Computed values

Li2YZrF8 (I-4, tetragonal) | DFT-r2SCAN | mean atomic volume: 11.6 Å3/atom
IrAgZn2 (Fm-3m, cubic) | DFT-r2SCAN | mean atomic volume: 14.3 Å3/atom
InAl3Sb4 (Amm2, orthorhombic) | DFT-r2SCAN | mean atomic volume: 30.8 Å3/atom
SrSn4Se4S (Immm) | PET-OMat-S (machine-learned potential) | mean atomic volume: 28.0 Å3/atom
Sr3Pd4Sn2 (C2/m) | DFT-r2SCAN | mean atomic volume: 25.0 Å3/atom
magnesium dihydride (P-3m1, trigonal) | r2SCAN+rVV10 | mean atomic volume: 11.4 Å3/atom; vs experimental value: MgH2 (P42/mnm): volume = 10.27 Å³/atom (diffraction)
Li2PuMo2O10 (P-1, triclinic) | r2SCAN+U | mean atomic volume: 15.1 Å3/atom
TiCoB (P-62m, hexagonal) | DFT-r2SCAN | mean atomic volume: 10.1 Å3/atom
CdxMn1−xSe (x = 0.25) (F-43m, cubic), random mixed crystal | r2SCAN+rVV10 | mean atomic volume: 25.5 Å3/atom
HgGa7 (Fm-3m, cubic) | HSE12 | mean atomic volume: 19.2 Å3/atom
tantalum monoboride (Cmcm, orthorhombic) | DFT-r2SCAN | mean atomic volume: 11.2 Å3/atom; vs experimental value: volume = 11.21 Å³/atom (diffraction)
NiCuZnAl (P4mm, tetragonal) | MS-PBEl | mean atomic volume: 12.3 Å3/atom
MgAgI3 (R-3, rhombohedral) | r2SCAN+D3(BJ) | mean atomic volume: 33.3 Å3/atom
ZrNb2N (P4/nmm, tetragonal) | DFT-HSE06 | mean atomic volume: 15.2 Å3/atom
AlxRu1−xAs (x = 0.933) (F-43m, cubic), random mixed crystal | DFT-r2SCAN | mean atomic volume: 22.8 Å3/atom
BiScV2O8 (P-3m1, trigonal) | DFT-r2SCAN | mean atomic volume: 14.7 Å3/atom
B3N2P (I-4m2, tetragonal), +3% strain applied along the [100] axis | GFN1-xTB (tight binding) | mean atomic volume: 8.0 Å3/atom
A15 Ta3Au (Pm-3n) | DFT-r2SCAN | mean atomic volume: 17.7 Å3/atom; vs experimental value: volume = 17.78 Å³/atom (diffraction)
Li3Ce2AgSe6 (C2/m) | DFT-r2SCAN | mean atomic volume: 23.2 Å3/atom
NaGaTe2 (I4/mcm, tetragonal) | r2SCAN+rVV10 | mean atomic volume: 28.3 Å3/atom
Y5O (R-3m, rhombohedral) | SevenNet-l3i5 (machine-learned potential) | mean atomic volume: 27.1 Å3/atom
Y3Ni4Ga4 (Immm) | DFT-r2SCAN | mean atomic volume: 17.5 Å3/atom
Sr2MnRuO6 (I4/m) | r2SCAN+U | mean atomic volume: 12.0 Å3/atom
AgIn5 (Cmmm, orthorhombic) | DFT-PBEsol | mean atomic volume: 23.6 Å3/atom